DFT results

SnHgLi<sub>2</sub>S<sub>2</sub>Se<sub>2</sub> (space group Fmm2) by PET-MAD-S 1.6 (machine-learned potential) => formation energy -0.8 eV per atom
Cd3STe2 (space group Imm2), -1% biaxial strain in the (001) plane by PBEsol => calculated bandgap 0.5 eV
MnHg<sub>3</sub>O<sub>2</sub>F<sub>6</sub> (space group P-3m1) by r2SCAN+U+rVV10 => quadrupole asymmetry parameter for manganese 0.00, V<sub>zz</sub> at the O nucleus -10.5 ×10²¹ V/m², quadrupole asymmetry parameter for oxygen 0.00
Sn<sub>3</sub>Sb<sub>2</sub>Se<sub>6</sub> (space group P-31m) by PET-MAD-S 1.6 (machine-learned potential) => lowest Γ-point phonon frequency excluding acoustic modes (imaginary reported as negative) -60.11 1/cm
Nb<sub>3</sub>AgO<sub>8</sub> (space group Cm), P incorporated on the O sublattice (P<sub>O</sub>) (site 7 of 8), site fraction 1/24 by DD-r2SCANH (remark: doubtful) => calculated largest spacing between adjacent energy levels near the Fermi level 1.780 eV
CuRb<sub>2</sub>ICl<sub>3</sub> (space group Aea2) by r2SCAN+U+rVV10 => largest magnetic moment from the spin density integrated over an atomic sphere 0.53 Bohr magnetons, relative energy of the lowest-lying non-altermagnetic spin structure (lowest altermagnet taken as zero) -12 meV per magnetic atom
SnAl<sub>2</sub>ZnO<sub>6</sub> (space group R3), R3 chemical order, 100% hetero-pairs by HSE06 => volume per atom 10 A^3/atom
C<sub>12</sub>H<sub>12</sub>N<sub>2</sub>O<sub>2</sub>S<sub>2</sub>Zn (space group Fdd2) by r2SCAN+rVV10 => V<sub>zz</sub> at the N nucleus -3.75 ×10²¹ V/m², quadrupole asymmetry parameter for nitrogen 0.20, N quadrupolar coupling magnitude 1.85 MHz, highest ν<sub>NQR</sub>(N) 1.48 MHz, V<sub>zz</sub> at the Zn nucleus -6.46 ×10²¹ V/m², quadrupole asymmetry parameter for zinc 0.76
NdAsO<sub>4</sub> (neodymium orthoarsenate) (space group P2<sub>1</sub>/c) by r²SCAN => shear modulus of elasticity 53.5 GPa, modulus of elasticity in tension 139 GPa, Poisson's coefficient ν 0.30, mass density 5.89 g/cm^3, bulk modulus (K) 115 GPa, elastic anisotropy (universal index) 0.43
orthorhombic Bi<sub>2</sub>TeO<sub>6</sub>(010) with a cubic Cs<sub>2</sub>TeCl<sub>6</sub>(100) overlayer by r2SCAN+rVV10 => interfacial work of separation 0.33 J m-2, shortest interatomic distance across the interface 2.86 Å, interfacial dipole -1.57 eV
Hg<sub>7</sub>P<sub>4</sub>Br<sub>6</sub> (space group P2<sub>1</sub>/c) by r²SCAN => r2SCAN-calculated gap in the absence of spin-orbit effects 1.92 eV
MnSn2F11 (space group C2) by r2SCAN+U => calculated E<sub>g</sub> (direct) 1.30 eV, calculated band gap in the presence of spin-orbit coupling 1.30 eV
alpha-niobium(IV) oxide, +1% (001) biaxial strain by MACE-MPA-0 (machine-learned potential) => volume per atom 12 A^3/atom; vs observed: unstrained NbO2 (I41/a): volume = 11.72 Å³/atom (diffraction)
Zr3InS (space group C2/m) by r²SCAN => V<sub>zz</sub> at the In nucleus -11.1 ×10²¹ V/m², quadrupole asymmetry parameter for indium 0.96, In quadrupolar coupling magnitude 206 MHz, highest ν<sub>NQR</sub>(In) 31.7 MHz, V<sub>zz</sub> at the S nucleus -1.22 ×10²¹ V/m², quadrupole asymmetry parameter for sulfur 0.78
V4Cr3Pt (space group P4/mmm) by r²SCAN => magnetic polarization J 0.021 T, spin polarization P at the Fermi energy 79 %
VCsI<sub>6</sub> (space group C2/m) by N12-SX => calculated bandgap 0.0 eV
V<sub>2</sub>YCaO<sub>6</sub> (space group P2<sub>1</sub>) by r2SCAN+U => V<sub>zz</sub> at the Ca nucleus -2.42 ×10²¹ V/m², quadrupole asymmetry parameter for calcium 0.28, Ca quadrupolar coupling magnitude 2.38 MHz, highest ν<sub>NQR</sub>(Ca) 0.507 MHz, V<sub>zz</sub> at the Y nucleus -6.19 ×10²¹ V/m², quadrupole asymmetry parameter for yttrium 0.27
RuPrBa<sub>2</sub>O<sub>6</sub> (space group P4/mmm), +4.5% axial strain in the [100] direction by HSE06 (remark: doubtful) => magnetic moment per atom 0.3 μB/atom
Sc3AsS2 (space group Immm) by r²SCAN => bulk modulus 100 GPa
Au<sub>2</sub>CaO<sub>4</sub> (space group I4<sub>1</sub>/a), F incorporated on the O sublattice (F<sub>O</sub>) by r2SCAN with HSE06 band edges (remark: further charges may be stable) => emission FWHM at 300 K for hole capture in charge state 0 0.47 eV
Sc<sub>5</sub>Te<sub>4</sub>Se<sub>4</sub> (space group P2/m) by r2SCAN+rVV10 => volume per atom 27 A^3/atom
diopside (CaMgSi2O6) (space group C2/c), ion: Mn2+, site: Ca by r2SCAN+U, scaled to measurement => E<sub>em</sub>(Mn²⁺) from r²SCAN+U 2.147 eV
Sn<sub>2</sub>Sr<sub>6</sub>NF (space group Fm-3m) by r²SCAN => formation energy -1.3 eV per atom
V<sub>6</sub>BaO<sub>11</sub> (space group P6<sub>3</sub>/mmc) by RPBE => formation energy -2.3 eV per atom
Ga<sub>2</sub>BiSbO<sub>8</sub> (space group Cmmm) by r²SCAN => energy separation between the two highest valence bands 0.52 eV
I4/mmm CaO2(001) on Pmc21 AlGaN2(010) [wurtzite (10-10)] by r2SCAN+rVV10 with HSE06 band edges => E<sub>v</sub>(CaO<sub>2</sub>) - E<sub>v</sub>(AlGaN<sub>2</sub>) -0.04 eV
ZrNI (space group R-3m) by r2SCAN+rVV10 => volume per atom 21 A^3/atom
Ga<sub>6</sub>RuMg<sub>2</sub> (space group P-3m1) by r²SCAN => Re ε<sub>r</sub> at 633 nm wavelength -1.4, ε<sub>2</sub> at 633 nm 24
CsP<sub>7</sub> (space group Pbcm) by r2SCAN+rVV10 and r2SCAN => centre of the most intense infrared absorption band 194 1/cm, intensity of the strongest infrared line 58.8 km/mol, sum of IR intensities 241 km/mol, highest polar LO phonon frequency 487 1/cm
Bi<sub>2</sub>Mg<sub>2</sub>Ca (space group P-3m1) by HSE06+SOC => S<sub>a</sub> (undoped, 300 K) -462 uV/K, S<sub>a</sub> (undoped, 600 K) -272 uV/K, S<sub>a</sub> (undoped, 900 K) -204 uV/K, thermoelectric power of the undoped crystal parallel to the c axis at 300 K 685 uV/K, thermoelectric power of the undoped crystal parallel to the c axis at 600 K 355 uV/K, thermoelectric power of the undoped crystal parallel to the c axis at 900 K 245 uV/K
Bi2PdO4 (space group I4cm) by r²SCAN => N_6s(E<sub>F</sub>) of Bi in states/(eV·Bi atom) 0.004, N_6p(E<sub>F</sub>) of Bi in states/(eV·Bi atom) 0.075, N_4d(E<sub>F</sub>) of Pd in states/(eV·Pd atom) 0.54, N_2p(E<sub>F</sub>) of O in states/(eV·O atom) 0.048
CaY2InO (space group P4/mmm) by rSCAN => formation energy -1.6 eV per atom